Formula & Symmetry & System & experiment & Functional & Electronic heat capacity coefficient γ [mJ/(mol K²)] \\
\hline
calcium manganese phosphide CaMn$_{2}$P$_{2}$ & No. 164 & - & - & PBEsol+DMFT & 63.90 \\
vanadium tantalum carbide VTaC & No. 160 & - & - & PBEsol+DMFT & 5.907 \\
intermetallic Co$_{2}$Ag & No. 140 & - & - & PBEsol+DMFT & 147.30 \\
Ti3VRu2Si4 & Amm2 & -1.5% uniaxial strain along [010] & - & PBEsol+DMFT & 41.11 \\
RuCo2Ni & Cm & +4.5% biaxial strain in the (010) plane & - & PBEsol+DMFT & 47.68 \\
MnP-type NiSi & Pnma & - & Sommerfeld coefficient = 1.73 mJ/(mol K²) & PBEsol+DMFT & 1.178 \\
Ti$_{3}$SiO & No. 63 & (110) surface, 6.0 Å slab & - & PBEsol+DMFT & 12.760 \\
intermetallic Ni$_{5}$Cu & No. 123 & - & - & PBEsol+DMFT & 112.02 \\
intermetallic CoPdCuSn & No. 156 & - & - & PBEsol+DMFT & 5.016 \\
CrRuFe2 & P4/mmm & +0.8% uniaxial strain along [110] & - & PBEsol+DMFT & 20.376 \\
barium nickel zinc arsenide Ba$_{2}$NiZnAs$_{2}$ & No. 187 & - & - & PBEsol+DMFT & 10.476 \\
intermetallic ZrRuFeSn & No. 215 & - & - & PBEsol+DMFT & 2.200 \\
NbIr2 & I41/amd & (001) surface, 12.0 Å film & - & PBEsol+DMFT & 5.622 \\
intermetallic NiIr$_{2}$ & No. 164 & - & - & PBEsol+DMFT & 10.455 \\
molybdenum cobalt silicide MoCo$_{3}$Si$_{5}$ & No. 156 & - & - & PBEsol+DMFT & 4.302 \\
Ti4InC2O & P-6m2 & - & - & PBEsol+DMFT & 8.416 \\
RhSn2 & Cmce & - & - & PBEsol+DMFT & 2.283 \\
HfVSe3Te & Pm & on the lattice of HfTaSe3Te & - & PBEsol+DMFT & 40.944 \\
LaFeCN & P4/nmm & (100) surface, 5.4 Å film & - & PBEsol+DMFT & 25.780 \\
intermetallic Ta$_{7}$Ni & No. 139 & - & - & PBEsol+DMFT & 12.944 \\
hafnium vanadium phosphide HfV$_{6}$P$_{4}$ & No. 187 & - & - & PBEsol+DMFT & 42.55 \\
TaV2CN2 & Cm & on the lattice of TaNb2CN2 & - & PBEsol+DMFT & 16.182 \\
intermetallic Nb$_{2}$WZn & No. 123 & - & - & PBEsol+DMFT & 3.364 \\
TiAs (titanium arsenide) & No. 194 & - & - & PBEsol+DMFT & 2.416 \\